DFT results

Compound; Space group; Case; experimental value; Functional; Remark; Electrical resistivity at 300 K [micro-ohm cm]
Hf2InB2; P63/mmc; -; -; DFT-PBEsol; -; 15.5
beta-brass (CuZn); Pm-3m; -; resistivity 4 μΩ cm (β, 298 K, ordered, approximate, read from composition curve); DFT-PBEsol; -; 4.4
hcp Y; P63/mmc; -; resistivity 59.6 μΩ cm (hcp, 298 K); DFT-PBEsol; -; 51.2
ordered Hf0.5Zr0.5C; P4/mmm, tetragonal; 1 + 1 superlattice; -; DFT-PBEsol; -; 15.7
ZrNbC2; P4/mmm; 1 + 1 superlattice; Zr0.5Nb0.5C (alloy, Fm-3m): resistivity 68 μΩ cm (before irradiation); DFT-PBEsol; -; 20.5
MoGe; P213, cubic; -; -; DFT-PBEsol; -; 73.3
alpha-Ti; P63/mmc, hexagonal; -3.6% biaxial strain in the (0001) plane; unstrained Ti (P63/mmc): resistivity 42 μΩ cm (293 K, handbook value); DFT-PBEsol; -; 50.3
NaNb2CS2; P-3m1; -; -; DFT-PBEsol; -; 59.9
C15 ZrMo2; Fd-3m; -2.4% biaxial strain in the (001) plane; -; DFT-PBEsol; -; 12.7
AlB2-type ScB2; -; +3% shear strain between [11-20] and [0001]; unstrained ScB2 (P6/mmm): resistivity 15 μΩ cm (295 K); DFT-PBEsol; -; 7.9
CsRuHgAs; P4/nmm, tetragonal; -; -; DFT-r2SCAN; -; 45.6
B2 TiRu; -; +1% biaxial strain in the (001) plane; -; DFT-r2SCAN; -; 5.7
Nb2AlC MAX phase; P63/mmc, hexagonal; -; resistivity 39 μΩ cm (295 K); DFT-PBEsol; -; 16.3
Re; Fm-3m; -; Re (hexagonal, P63/mmc): resistivity 19.3 μΩ cm (298 K); DFT-PBEsol; -; 10.8
WMo2; I4/mmm; -; -; DFT-PBEsol; -; 5.7
L10 PtZn; -; -; -; DFT-r2SCAN; -; 3.2
B2 ScCd; -; -; -; DFT-PBEsol; -; 22.0
α-NiS; P63/mmc, hexagonal; -; -; DFT-PBEsol; -; 40.8
HfTa2C3; P-3m1, trigonal; -; -; DFT-r2SCAN; -; 20.9
LaRuSi; P4/nmm; -; -; DFT-PBEsol; -; 44.1
WC-type NbN; P-6m2; +2% uniaxial strain along [11-20]; unstrained NbN (phase not stated): resistivity 60 μΩ cm (293 K); DFT-PBEsol; doubtful; 30.4
Hf3Zr3NiTe2; P-62m; -; -; DFT-r2SCAN; -; 40.1
Cu; -; +3% uniaxial strain along [111]; unstrained Cu (fcc, Fm-3m): resistivity 1.7 μΩ cm (bulk); DFT-PBEsol; -; 1.8
ScP; Fm-3m, cubic; on the lattice of ScAs; -; DFT-r2SCAN; doubtful; 26.8
TaRuCN; P3m1, trigonal; -; -; DFT-PBEsol; doubtful; 91.5
Mo2SiP; P-6m2, hexagonal; -; -; DFT-r2SCAN; -; 17.7
LaAlSi2; P-3m1, trigonal; -; -; DFT-r2SCAN; -; 28.6
RuCuTi2; P4/mmm; on the lattice of RuCuAl2; -; DFT-r2SCAN; -; 39.1
PdAgSnSb; P3m1; -; -; DFT-PBEsol; -; 14.2
Sr2RhH2; I4/mmm, tetragonal; -; -; DFT-r2SCAN; -; 41.5
C15 LaNi2; Fd-3m; -; -; DFT-r2SCAN; -; 34.3
C15 ZrZn2; -; -2% uniaxial strain along [001]; -; DFT-PBEsol; -; 70.2